{"compound": "Ni4RuGa5", "space_group": "P4/mmm", "method": "r²SCAN", "abs. cross section per particle volume (small sphere in water, 400–700 nm) [μm²/μm³]": 21, "abs. cross section per particle volume (small sphere in water, 700–1350 nm) [μm²/μm³]": 7.8}
{"compound": "V2Ni3Ru3", "space_group": "Pmmm", "method": "r²SCAN", "average Bader volume of V [Å^3]": 9.0, "average Bader volume of Ni [Å^3]": 11.4, "average Bader volume of Ru [Å^3]": 15.1}
{"compound": "MnV2O4", "space_group": "Fd-3m", "expt.": "volume = 11.04 Å³/atom (diffraction)", "method": "HSE06+D3", "remark": "D3 may have made this false", "atomic volume [Å³ per atom]": 10.7}
{"compound": "TaIr4Al3", "space_group": "P4/mmm", "system": "193Ir Mössbauer spectrum", "method": "r²SCAN", "average isomer shift relative to Ir metal [mm/s]": -0.02}
{"compound": "Ti2Ta2Nb2C3", "space_group": "C2/m", "system": "-0.75% strain applied along the [100] axis", "method": "PBEsol", "atomic volume [Å³ per atom]": 13.4}
{"compound": "a-Si31.8Al9O23.7N35.5", "method": "r2SCAN+rVV10", "remark": "a learned potential made the glass; this method failed its lab check; its conductivities tend to be low", "vibrational thermal conductivity at 100 K in the Allen–Feldman model [W m⁻¹ K⁻¹]": 0.484, "vibrational thermal conductivity at 150 K in the Allen–Feldman model [W m⁻¹ K⁻¹]": 0.767, "vibrational thermal conductivity at 200 K in the Allen–Feldman model [W m⁻¹ K⁻¹]": 0.983, "vibrational thermal conductivity at 250 K in the Allen–Feldman model [W m⁻¹ K⁻¹]": 1.14, "vibrational thermal conductivity at 400 K in the Allen–Feldman model [W m⁻¹ K⁻¹]": 1.43, "vibrational thermal conductivity at 500 K in the Allen–Feldman model [W m⁻¹ K⁻¹]": 1.53}
{"compound": "orthorhombic Sr3As4(110) grown on tetragonal AcOCl(001)", "method": "r2SCAN+rVV10 with HSE06 band edges", "VBO (film relative to the substrate) [eV]": 3.23, "CBO (film relative to the substrate) [eV]": -1.33}
{"compound": "FeScAl2N4", "space_group": "Pc", "method": "r²SCAN", "net spin moment [Bohr magnetons per atom]": 0.00}
{"compound": "Zn2Ga12Al5", "space_group": "C2/m", "method": "r²SCAN", "electric field gradient Vzz at Zn [×10²¹ V/m²]": 0.51, "EFG asymmetry (Zn)": 0.56, "modulus of the zinc nuclear quadrupole coupling e²Qq/h [MHz]": 1.50, "highest-frequency Zn NQR line [MHz]": 0.426}
{"compound": "Mn5Sn7", "space_group": "I4mm", "method": "r2SCAN+SOC", "spin magnetization [T]": 0.51}
{"compound": "AgSbF6", "space_group": "R-3", "system": "at p = 3 GPa", "expt.": "AgSbF6 (Ia-3) at ambient pressure: volume = 14.93 Å³/atom (diffraction)", "method": "PBEsol", "atomic volume [Å³ per atom]": 14.1}
{"compound": "Ag3BiTe4", "space_group": "I-42m", "method": "vdW-DF-cx", "frequency of the lowest Γ-point optical mode (negative values denote imaginary frequencies) [1/cm]": 21.17}
{"compound": "GaAlP2", "space_group": "P-4m2", "method": "r2SCAN+SOC", "Seebeck coefficient α at 900 K without doping [uV/K]": -94}
{"compound": "Cu2WS4", "space_group": "P-42m", "method": "r2SCAN and r2SCAN+rVV10", "remark": "signs depend on the cell's orientation", "optical-phonon contribution to the Pockels tensor element r41 [pm/V]": 0.02, "optical-phonon contribution to the Pockels tensor element r63 [pm/V]": 0.21}
{"compound": "Zr3SeTe5", "space_group": "P3m1", "system": "+0.8% biaxial strain in the (0001) plane", "method": "r2SCAN+rVV10", "D(E) averaged from about 0.2 eV below to about 0.2 eV above EF [states/eV per atom]": 0.194}
{"compound": "stannite-type Cu2FeSnSe4", "system": "(110) surface plane, terminated by a half layer of Se over 2 Cu, from the bulk band edges", "method": "HSE06", "surface EA [eV]": 4.75}